Computed values

Formula & Space group & System & Method & Remark & Result & experimental value \\
\hline
O₁₂S₃ZnZr & R3c, no. 161 & - & r2SCAN & has imaginary modes; without LO-TO splitting & highest phonon wavenumber at q = 0 (without LO–TO splitting) 1362 cm-1 & - \\
HfCoGa & P-62m & - & r2SCAN & the magnetic order is undecided & highest magnetic moment on any atom 0.90 Bohr magnetons; μ_0M_s 0.07 T; absolute DOS spin polarization at EF 0.00 %; min(E_non-FM) − EFM -19 meV per magnetic atom & - \\
BaO₆ & C2/c, no. 15 & - & r2SCAN & - & net magnetic moment μ 0.57 μ_B/atom & - \\
wurtzite aluminium nitride & P6₃mc, no. 186 & silver substituting for aluminum, growth conditions most conducive to defect formation & r2SCAN with HSE06 band edges & - & defect formation energy at mid-gap 5.28 eV & - \\
C12H19NO4 & P21 & - & r2SCAN+rVV10 & - & average Bader charge of C 0.25 e; average Bader charge of H 0.16 e; average Bader charge of O -1.24 e; average Bader charge of N -1.14 e & - \\
Sr2LaTaN4 & Pmn21 & holes & r2SCAN with spin–orbit coupling & - & thermoelectric power at 900 K and a carrier density of 1e+18 cm⁻³ 763 μV K⁻¹; thermoelectric power at 900 K and a carrier density of 1e+19 cm⁻³ 565 μV K⁻¹; thermoelectric power at 900 K and a carrier density of 1e+20 cm⁻³ 367 μV K⁻¹; thermoelectric power at 900 K and a carrier density of 1e+21 cm⁻³ 179 μV K⁻¹ & - \\
B1 holmium monoselenide & - & - & r2SCAN & - & atomic volume 23.2 Å³/atom & volume = 22.91 Å³/atom (diffraction) \\
potassium titanium sulfide K₂TiS₃ & C2/c, no. 15 & holes & HSE06 with spin–orbit coupling & - & thermoelectric power at 900 K and a carrier density of 1e+18 cm⁻³ 713 μV K⁻¹; thermoelectric power at 900 K and a carrier density of 1e+19 cm⁻³ 514 μV K⁻¹; thermoelectric power at 900 K and a carrier density of 1e+20 cm⁻³ 317 μV K⁻¹; thermoelectric power at 900 K and a carrier density of 1e+21 cm⁻³ 131 μV K⁻¹ & - \\